Computed values

Compound  Space group  System  Functional  Remark  Result  expt.
ErYCu2O2S2  P4mm, No. 99  -  r2SCAN shifted to the HSE06 gap  4f levels left out  theoretical absorption threshold measured from the band-gap energy 0.05 eV; energy at which direct absorption first reaches 10 per micrometre 3.86 eV; coefficient of direct absorption for 589 nm light 0.00 per μm; theoretical maximum power conversion efficiency of a 0.5 μm thick solar cell from direct absorption 7.9 %  -
ordered PtGe0.5Sn0.5  Amm2, No. 38  -  HSE06 hybrid DFT  doubtful: it includes the strain energy of another functional's geometry  energy relative to the ordered Pmmn structure 34.74 meV atom⁻¹  -
AgZn2AlTe4  I-42m, No. 121  electrons in the conduction band  r2SCAN + SOC  -  maximum power factor per unit relaxation time (PF/τ) at 300 K 4.0 ×10¹⁰ W/(m K² s); maximum power factor per unit relaxation time (PF/τ) at 600 K 15 ×10¹⁰ W/(m K² s); maximum power factor per unit relaxation time (PF/τ) at 900 K 31 ×10¹⁰ W/(m K² s)  -
Ba3Ti2O7  I4/mmm  -  HSE06 hybrid DFT  -  ΔEf -3.1 eV per atom  -
Mg2PdSi2  C2/m, No. 12  -  r2SCAN meta-GGA  -  mean atoms-in-molecules (AIM) basin volume for Mg 6.3 Å3; mean atoms-in-molecules (AIM) basin volume for Pd 24.4 Å3; mean atoms-in-molecules (AIM) basin volume for Si 24.3 Å3  -
CuHg2AlS4  I-4  interstitial H  HSE06 hybrid DFT  -  donor level (+/0) above Ev 1.33 eV; donor level (+/0) below Ec 0.00 eV  -
famatinite Cu3SbS4  I-42m, No. 121  +2.4% biaxial strain in the (100) plane  r2SCAN meta-GGA  -  cell volume per atom 20 Å^3/atom  unstrained Cu3SbS4 (I-42m): volume 19.49 Å³/atom (diffraction)
LaCr3(BO3)4  R32, No. 155  -  r2SCAN+U  -  isochoric specific heat capacity (298 K) 0.578 J/(g K)  -
Mg6CuZn  I4/mmm, No. 139  -  mBEEF  -  cell volume per atom 19 Å^3/atom  -
Bi3MnSe6  R3, No. 146  -  HSE06 hybrid DFT  -  theoretical band gap in one spin channel 1.90 eV  -
InAl3(BO3)4  R32, No. 155  -  r2SCAN meta-GGA  signs depend on the cell's orientation  piezoelectric coefficient d11 1.5 pC/N; piezoelectric coefficient d14 -2.1 pC/N  -
Ni4SnAs3  Imm2, No. 44  -  r2SCAN meta-GGA  -  total magnetic moment per atom 0.0 μB/atom  -
Bi2Se2S  R-3m, No. 166  -  r2SCAN + SOC  The undoped crystal's own electrons and holes change the coefficient by 10 μV/K or more up to 10¹⁸ per cm³ at 300 K, up to 10¹⁹ at 600 K and up to 10²⁰ at 900 K, and the second set's often at heavier doping and lower temperature too. Those values, of which some even have their sign reversed, hang on the gap, and on giving electrons and holes the same relaxation time. r2SCAN usually makes a gap too narrow. HSE06 gives these bands a gap of 0.13 eV  σ/τ at zero doping and T = 300 K 0.16 ×10¹⁸ per Ω m s; σ/τ at zero doping and T = 600 K 0.76 ×10¹⁸ per Ω m s; σ/τ at zero doping and T = 900 K 2.1 ×10¹⁸ per Ω m s  -
CaNi2Ge2  I4/mmm, No. 139  -  GGA-PBEsol  -  K0 100 GPa  -
La3Ru2Cu4  C2/m, No. 12  -  r2SCAN meta-GGA  -  ε2 at 0.5 eV excluding the intraband (Drude) term 47; ε2 at 0.75 eV excluding the intraband (Drude) term 33; ε2 at 1 eV excluding the intraband (Drude) term 32; ε2 at 1.25 eV excluding the intraband (Drude) term 32; ε2 at 1.5 eV excluding the intraband (Drude) term 34; ε2 at 2 eV excluding the intraband (Drude) term 27  -
film of tetragonal VNi3(101) on cubic AlAs(110), fit 2  -  -  r2SCAN+rVV10 with HSE06 band edges  this method failed a lab check: a barrier's change between two metals on one substrate  n-type barrier height 0.836 eV; p-type barrier height 1.14 eV  -
rutile NbO2  -  -  PBEsol+DMFT  -  largest persistent d-electron local moment in the paramagnet 0.151 Bohr magnetons; max. d-shell μ_inst 1.437 Bohr magnetons; quasi-particle mass in units of the bare band mass 1.176  -
C30H48O  P1, No. 1  -  r2SCAN+rVV10 shifted to the HSE06 gap  -  n at 589 nm along the indicatrix axis 40° from the crystallographic c axis 1.65; principal refractive index at 589 nm (25° from a) 1.66; refractive index at 589 nm in a direction 45° from the b axis 1.68  -
IrPdCuGa  F-43m  -  r2SCAN meta-GGA  -  average DOS within approximately ±0.2 eV of the Fermi level 0.338 states/eV per atom; average Fermi velocity 5.890 10⁵ m/s  -
TlIn5S7  P21/m  temperature: 900, bands: hse06, carriers: holes, doping: 19  strained cells' levels (r2SCAN, without spin-orbit coupling)  -  hole deformation potential 3.2 eV  -
HgCd2S3  Cc, No. 9  (13-3) face, terminated by HgCd2S3 over HgCd2S3, from the bulk band edges  HSE06 hybrid DFT  -  surface electron affinity 5.0 eV  -
BaHfSi2O7  C2, No. 5  -  r2SCAN meta-GGA  -  K0 137 GPa  -
MnHf(SO4)3  R3c, No. 161  -  r2SCAN+U and HSE06  -  position of the strongest infrared absorption band 965 cm^-1; integrated intensity of the strongest infrared absorption band 3008 km/mol; summed IR intensity ΣI_IR 16101 km/mol; highest LO frequency of the IR-active modes 1316 cm^-1  -
Sr2Cu4GaSn3  P-4m2, No. 115  -  r2SCAN meta-GGA  -  resistivity × MFP, worst axis 17.9 ×10⁻¹⁶ Ω m²  -